Calculated properties

EuPb3 (#221) / r2SCAN / max. atomic-sphere spin moment m_s 6.91 μ_B
CeRhGe3 (#107) / r2SCAN / max. atomic-sphere spin moment m_s 0.96 μ_B [observed: ordered moment = 0.45 μB (for Ce, powder neutron diffraction)]
FrNi(SeO4)2 (#2) / r2SCAN+U / max. atomic-sphere spin moment m_s 1.12 μ_B
Ce2MnO4 (Fd-3m) / r2SCAN+U / max. atomic-sphere spin moment m_s 4.25 μ_B / splitting between spin-up and spin-down bands averaged over the top 1 eV of filled states 0.050 eV / average spin splitting within 1 eV above the conduction band minimum 0.052 eV / energy of the most stable non-altermagnetic spin configuration with respect to the most stable altermagnetic one 0.3 meV per magnetic atom
K3NiNp2O9 (P3m1) / r2SCAN+U / max. atomic-sphere spin moment m_s 1.67 μ_B
Cs2Ag2NpSe4 (#12) / r2SCAN+rVV10 / max. atomic-sphere spin moment m_s 3.11 μ_B
PtRu2O6 (#164) / r2SCAN / max. atomic-sphere spin moment m_s 0.49 μ_B
La3AlSn2 (#62) / r2SCAN / max. atomic-sphere spin moment m_s 0.17 μ_B / splitting between spin-up and spin-down bands averaged over the top 1 eV of filled states 0.017 eV / average spin splitting within 1 eV above the conduction band minimum 0.022 eV / maximal spin polarization P of the charge current 22 % / energy of the most stable non-altermagnetic spin configuration with respect to the most stable altermagnetic one 1.8 meV per magnetic atom
La2VPt3Ge4 (#115) / r2SCAN / max. atomic-sphere spin moment m_s 2.11 μ_B
CuZnAuF6 (#15) / r2SCAN / max. atomic-sphere spin moment m_s 0.74 μ_B / energy of the most stable non-altermagnetic spin configuration with respect to the most stable altermagnetic one -14 meV per magnetic atom
Ba3MnGe2O8 (#164) / r2SCAN+U / max. atomic-sphere spin moment m_s 4.27 μ_B
NaOsO4 (#88) / r2SCAN / max. atomic-sphere spin moment m_s 0.29 μ_B
TaCo (#62) / r2SCAN / max. atomic-sphere spin moment m_s 0.98 μ_B / energy of the most stable non-altermagnetic spin configuration with respect to the most stable altermagnetic one -46 meV per magnetic atom
BaMnIrO6 (#149) / r2SCAN+U / max. atomic-sphere spin moment m_s 2.59 μ_B
Ti2AuIn (#123) / r2SCAN / max. atomic-sphere spin moment m_s 0.85 μ_B
YbRu2Ge2 (#139) / r2SCAN / max. atomic-sphere spin moment m_s 0.31 μ_B [observed: ordered moment = 2.9 μB (for Yb, 1.9 K, neutron powder diffraction)]
elpasolite K2NaFeF6 / r2SCAN+U / max. atomic-sphere spin moment m_s 4.08 μ_B